Mg₂CuInS₄ in I4̄2m by DFT-PBEsol (remark: without LO-TO splitting) -> highest zone-center phonon frequency 352 cm⁻¹
BaNiAs in P6̄m2 by PET-OMat-S (machine-learned potential) (remark: without LO-TO splitting) -> highest zone-center phonon frequency 211 cm⁻¹
Nb₂Pt₂Se₅Te₃ in P3m1 by rVV10 (remark: without LO-TO splitting) -> highest zone-center phonon frequency 251 cm⁻¹
Ag₃Ni₂F₇ in I4/mmm by r²SCAN+U (remark: without LO-TO splitting) -> highest zone-center phonon frequency 510 cm⁻¹
MnInZrSe3 in Cmcm by DFT-r2SCAN (remark: has imaginary modes; without LO-TO splitting) -> highest zone-center phonon frequency 258 cm⁻¹
NbRu₅CoAl₅ in I4̄m2 by SevenNet-l3i5 (machine-learned potential) (remark: without LO-TO splitting) -> highest zone-center phonon frequency 330 cm⁻¹
tetragonal Na3PS4 in P-421c by rVV10 (remark: without LO-TO splitting) -> highest zone-center phonon frequency 524 cm⁻¹ [experiment: highest zone-centre phonon = 570 cm⁻¹ (powder, 100 K, Raman)]
Ca3In4O9 in R32 by SevenNet-l3i5 (machine-learned potential) (remark: without LO-TO splitting) -> highest zone-center phonon frequency 605 cm⁻¹